First-principles data

Sr2FeNpO6 (P21/c) was studied in HSE06, where its computed energy band gap equals 1.71 eV.
Within r2SCAN, Cr4Co2CAs (P-3m1) (using the Cr4Zn2CAs cell parameters) is found to have a computed energy band gap of 0.00 eV.
Within r2SCAN, Li4OBr2 (I4/mmm) is found to have a computed energy band gap of 5.48 eV.
KC2N2Br (C2/m) was studied in r2SCAN, where its computed energy band gap equals 5.81 eV.
the calcium palladium germanide CaPd3Ge (Imma) (using the BaPd3Ge cell parameters) was studied in r2SCAN+rVV10, where its computed energy band gap equals 0.00 eV.
HfAg intermetallic (Pmma) was studied in WC, where its computed energy band gap equals 0.00 eV.
indium(II) selenide (C2/m) was studied in HSE06+D3(BJ), where its computed energy band gap equals 1.30 eV. Experimentally, InSe (phase not stated) has a band gap of 1.27 eV (single crystal, n-type, long-wavelength photoresponse cut-off, photocurrent spectrum cut-off).
A (110) film of Ga2NP (about 9 Å thick (on the ordered crystal's own axes), with As for the outermost P) was studied in HSE06, where its computed energy band gap equals 2.28 eV.
Within LDA, C6H3Cl3 (C2/c) (external pressure of 4 GPa) is found to have a computed energy band gap of 2.98 eV.
RbK2Zn2F7 (I4/mmm) was studied in HSE06, where its computed energy band gap equals 6.66 eV.
cadmium carbodiimide (I-42d) (using the ZnCN2 cell parameters) was studied in GAM (remark: doubtful: a control may not isolate what it is meant to, or may not be quite as described), where its computed energy band gap equals 2.61 eV.
AgInGeSe4 (I-4) was studied in G0W0 with spin-orbit coupling, where its computed energy band gap equals 1.93 eV. As measured, AgInGeSe4 (tetragonal) has a band gap of 1.58 eV.
PdAl2 (Fm-3m) (at 4 GPa) was studied in HISS+SOC, where its computed energy band gap equals 0.00 eV.
the strontium vanadium oxide Sr4V4O11 (R-3m) was studied in HSE06, where its computed energy band gap equals 2.11 eV.
the vanadium chromium silicide VCr2Si6 (C222) was studied in r2SCAN, where its computed energy band gap equals 0.00 eV.
Within r2SCAN, ErRh4B4 (I41/acd) (remark: 4f levels left out) is found to have a computed energy band gap of 0.00 eV. Experimentally, it has a band gap of 0 eV (a metal, no gap).